First-principles data

According to GGA-PBEsol, CdZn4Se4Te in R3m has a volume of 24.5 A^3/atom.
Measurements on H3PO4 (P212121) find a volume of 9.15 Å³/atom (295 K, diffraction). At the HSE06+D3 level, orthophosphoric acid in Cm (remark: doubtful: it relaxed to a cell whose proportions differ from the given one's by over 8%) shows a volume of 9.6 A^3/atom.
According to GGA-PBEsol, Pd2AgZn in Fm-3m (at 8 GPa) has a volume of 14.1 A^3/atom.
At the r2SCAN meta-GGA level, Ti2NbGaH in P4/mmm shows a volume of 13.5 A^3/atom.
At the r2SCAN meta-GGA level, Zr2Ti2Ag in Cmmm shows a volume of 19.6 A^3/atom.
Measurements on TaN (P-62m) find a volume of 11.34 Å³/atom (diffraction). According to r2SCAN meta-GGA, epsilon-tantalum mononitride in P-62m has a volume of 11.4 A^3/atom.
At the r2SCAN meta-GGA level, Ag4Hg4V3O12(AsO4) in Pm shows a volume of 14.2 A^3/atom.
According to r2SCAN+rVV10, DyAl2PBr6 in P3 has a volume of 28.2 A^3/atom.
According to MACE-MPA-0 (machine-learned potential), TaNbO5 in Immm has a volume of 14.3 A^3/atom.
According to r2SCAN+rVV10, ZrP2Se6 in R3 has a volume of 27.1 A^3/atom.
At the GGA-PBEsol level, CuAgAl2O4 in P2/m shows a volume of 10.4 A^3/atom.
Experiment gives Cs2RbBiF6 (Fm-3m) a volume of 22.96 Å³/atom (diffraction). According to r2SCAN meta-GGA, Cs2RbBiF6 in Fm-3m has a volume of 23.6 A^3/atom.
At the SevenNet-0 (machine-learned potential) level, TlHSnF6 in P1 shows a volume of 17.5 A^3/atom.
According to GGA-PBEsol, VNiGe in P-62m has a volume of 12.7 A^3/atom.
At the r2SCAN meta-GGA level, MnCo4Ga5 in P4/mmm shows a volume of 12.1 A^3/atom.
At the r2SCAN meta-GGA level, Mn3CoNi2 in C2/m shows a volume of 12.1 A^3/atom.
At the r2SCAN+rVV10 level, Y5Sb4Se in Immm shows a volume of 28.4 A^3/atom.
According to r2SCAN meta-GGA, SrAu9Al3 in C2/m has a volume of 18.3 A^3/atom.
At the r2SCAN meta-GGA level, Sc8Tc4Cu3Au in Pm-3m shows a volume of 17.0 A^3/atom.
Experimentally, TiO2 (P42/mnm) has a volume of 10.39 Å³/atom (diffraction). At the HSE06 hybrid DFT level, TiO2 in C2/m shows a volume of 10.9 A^3/atom.
According to r2SCAN meta-GGA, TbFe5P3 in Pnma has a volume of 13.3 A^3/atom.
According to MACE-MPA-0 (machine-learned potential), BeCdGeS3O in P1 has a volume of 19.1 A^3/atom.
At the r2SCAN meta-GGA level, AgAu5Ga2 in Immm shows a volume of 17.4 A^3/atom.
When MnPt3 (Pm-3m) is measured, the volume is 14.80 Å³/atom (diffraction). At the r2SCAN meta-GGA level, MnPt3 in Cmmm shows a volume of 15.1 A^3/atom.
According to r2SCAN meta-GGA, Y3ThRu4 in R-3m has a volume of 20.1 A^3/atom.
At the MACE-MPA-0 (machine-learned potential) level, Co2PdPt5 in I4/mmm (-1.2% uniaxial strain along [001]) shows a volume of 14.6 A^3/atom.
According to r2SCAN meta-GGA, CaGd4O7 in P-1 has a volume of 14.9 A^3/atom.
According to vdW-DF3-opt2, Sr2Pb4(OH)2S5 in C2 has a volume of 21.5 A^3/atom.
At the optB88-vdW level, Sn2Se3 in R-3m shows a volume of 26.7 A^3/atom.
According to r2SCAN meta-GGA, FeAl15Ge16O48 in P312 has a volume of 11.7 A^3/atom.
According to r2SCAN meta-GGA, Sr4PbS5 in I4/m has a volume of 27.5 A^3/atom.
Experiment gives Ba2WO3F4 (Cc) a volume of 15.59 Å³/atom (diffraction). At the r2SCAN+rVV10 level, Ba2WO3F4 in Cc shows a volume of 15.4 A^3/atom.